Cr1 S4 V4 in No. 87 was studied in r²SCAN, where its calculated band gap equals 0.00 eV.
Within r²SCAN, Ba3 Nb16 O23 in No. 65 is found to have a rms displacement along one axis at 0 K (Ba) of 0.037 Å, a rms displacement along one axis at 0 K (Nb) of 0.031 Å and a rms displacement along one axis at 0 K (O) of 0.053 Å.
Within r2SCAN shifted to the HSE06 gap, Cl1 O3 Rb1 in No. 160 is found to have a refractive index at 589 nm (across c) of 1.68 and a refractive index at 589 nm (along c) of 1.51. Experimentally, it has a refractive index of 1.572 (powder, at 589 nm, in the basal plane, grain immersion in white light) and a refractive index of 1.484 (at 589 nm, along c).
C1 O8 Si3 in No. 5 was studied in PBEsol+D3(BJ), where its electron effective mass equals 0.60 electron masses.
Au1 Ba1 In1 O4 in No. 52 was studied in r²SCAN, where its formation energy equals -1.65 eV per atom.
Cs1 F1 O3 U1 in No. 11 was studied in r2SCAN shifted to the HSE06 gap with spin–orbit coupling, where its onset of direct absorption at 1 per μm equals 3.65 eV, its calculated onset above band gap equals 0.08 eV, its onset of direct absorption at 10 per μm equals 3.99 eV, its direct absorption at 589 nm equals 0.00 per μm and its efficiency of an ideal solar cell 0.5 μm thick by direct absorption equals 0.7 %.
B1 Re3 in No. 63 was studied in DFT-LDA, where its volume equals 12.0 Å³ per atom. When B1 Re3 (Cmcm) is measured, the volume is 12.21 Å³/atom (diffraction).
Within r2SCAN+rVV10, Ca1 K1 S4 Sb1 in No. 11 is found to have an energy above hull of 55 meV/atom, a cohesive energy of 3.76 eV/atom, a density of 2.86 g/cm³ and a formation energy with spin-orbit coupling of -1.149 eV/atom.
CaNiSn2 in P21/m was studied in r²SCAN, where its quadrupole coupling size (Ni) equals 8.21 MHz and its highest NQR line (Ni) equals 4.23 MHz.
SrIrAl4 in Cmcm was studied in r²SCAN, where its permittivity at 633 nm (ε1) equals -8.7 and its permittivity at 633 nm (ε2) equals 15.
Pa1 S4 Y1 in No. 12 was studied in r2SCAN+rVV10, where its mean on site force constant (Y) equals 139 N/m, its mean on site force constant (Pa) equals 275 N/m and its mean on site force constant (S) equals 109 N/m.
Substitutional As on the N site (As_N) in Be2 Ca1 N2 in No. 140 (substituted fraction x = 1/16) was studied in HSE, where its calculated widest gap near the Fermi level equals 2.993 eV and its calculated gap between filled and empty levels equals 2.993 eV.
Cu1 F6 Rb1 in No. 148 was studied in evGW0@r2SCAN, where its calculated smallest direct gap equals 4.990 eV.
Within r²SCAN, Cd5 S1 Te4 in No. 160 is found to have a bulk modulus of 43 GPa.
Within r2SCAN+rVV10, body-centered tetragonal In (101) grown on AlB2-type YbSi2 (11-21) is found to have a work of separation of 1.09 J/m² and a shortest distance across of 2.72 Å.
Br3 Cd2 I1 in No. 12 was studied in r2SCAN+rVV10, where its calculated least direct gap equals 2.85 eV and its calculated band gap with spin-orbit coupling equals 2.75 eV.
antiperovskite MgCo3C in Pm-3m was studied in r²SCAN, where its mean Bader charge (Mg) equals 1.60 e, its mean Bader charge (Co) equals -0.11 e and its mean Bader charge (C) equals -1.27 e.
Within r²SCAN, Al1 La1 Pt2 in No. 62 is found to have a quadrupole coupling size (Al) of 5.18 MHz and a highest NQR line (Al) of 1.46 MHz.
Within GGA-PBEsol, substitutional Sn on the As site (Sn_As) in As2 N1 Ni2 Sr2 in No. 12 (substituted fraction x = 1/8) is found to have a substitution energy of 0.68 eV.
Al1 Cu1 W1 in No. 74 was studied in BEEF-vdW, where its volume equals 13.7 Å³ per atom.
Within r2SCAN+rVV10, Cs1 Te2 Tl1 in No. 140 is found to have a field gradient Vzz (Cs) of 7.20 ×10²¹ V/m², a field gradient's asymmetry (Cs) of 0.00, a quadrupole coupling size (Cs) of 0.597 MHz, a highest NQR line (Cs) of 0.128 MHz, a field gradient Vzz (Tl) of -6.80 ×10²¹ V/m² and a field gradient's asymmetry (Tl) of 0.00.
Within r2SCAN+rVV10, As2 Se3 Te1 Y6 in No. 12 is found to have an elastic constant (C44) of 82.6 GPa, an elastic constant (C55) of 39.2 GPa, an elastic constant (C66) of 34.6 GPa, an elastic constant (C15) of 20.8 GPa, an elastic constant (C25) of -11.0 GPa and an elastic constant (C35) of -8.2 GPa.
Ge3 Ir2 in No. 167 was studied in r²SCAN, where its adsorption energy of H2O by r2SCAN equals -0.50 eV.
Within r²SCAN, BaIrPdIn2 in P4/nmm is found to have a states at Fermi level with spin-orbit coupling of 0.59 per eV per atom.
Eu4 I6 O1 in No. 186 was studied in r2SCAN+rVV10, where its bulk over shear modulus equals 2.20, its longitudinal sound speed equals 2.81 km/s, its transverse sound speed equals 1.49 km/s, its mean sound speed equals 1.67 km/s, its Debye temperature equals 154 K and its minimum lattice thermal conductivity equals 0.31 W/(m K).
Within r²SCAN, Ga1 Hf2 Mn2 in No. 127 is found to have a magnetisation of 0.71 T and a spin polarisation at Fermi level of 14 %.
Within r2SCAN+rVV10 with HSE06 band edges, a vacancy on the Te sublattice (V_Te) in Cd1 Mg1 Te2 in No. 156 (Wyckoff 1a (0, 0, 0.63), at the chemical potential limit that most favors the defect) (remark: further charges may be stable) is found to have a formation energy with Fermi level at valence band top (charge +2) of -0.15 eV, a formation energy with Fermi level at valence band top (charge 0) of 1.79 eV, a formation energy with Fermi level at valence band top (charge -1) of 3.84 eV, a formation energy with Fermi level at valence band top (charge -2) of 5.80 eV and a formation energy with Fermi level at valence band top (charge -3) of 8.96 eV.
Ba6 Cs1 O21 Zr7 in No. 148 was studied in GGA-PBEsol, where its density equals 6.23 g/cm³, its energy above competing phases equals 25 meV/atom and its states at Fermi level equals 0.41 per eV per atom.
Within r²SCAN, O5 Te1 Zr1 in No. 15 is found to have an electron mass (normal to the bc plane) of 0.32 m_e, an electron mass (along b) of 0.60 m_e and an electron mass (along c) of 1.1 m_e.
RbPaSe2S in P4/mmm was studied in r2SCAN+rVV10, where its band centre from the valence band top (filled shells, Se 4p) equals -2.03 eV, its electrons per atom (filled shells, S 3p) equals 4.4 and its band centre from the valence band top (filled shells, S 3p) equals -2.43 eV.
Al6 Ge4 Pt1 Y2 in No. 166 was studied in r²SCAN, where its shear modulus equals 53.7 GPa, its Young's modulus equals 134 GPa, its Poisson ratio equals 0.25, its density equals 5.29 g/cm³, its hydrostatic bulk modulus equals 88.5 GPa and its universal anisotropy index equals 0.20.
Within r²SCAN, K2AgIrCl6 in P-3m1 is found to have a lowest optical phonon at the zone centre (negative if imaginary) of -28.64 cm⁻¹.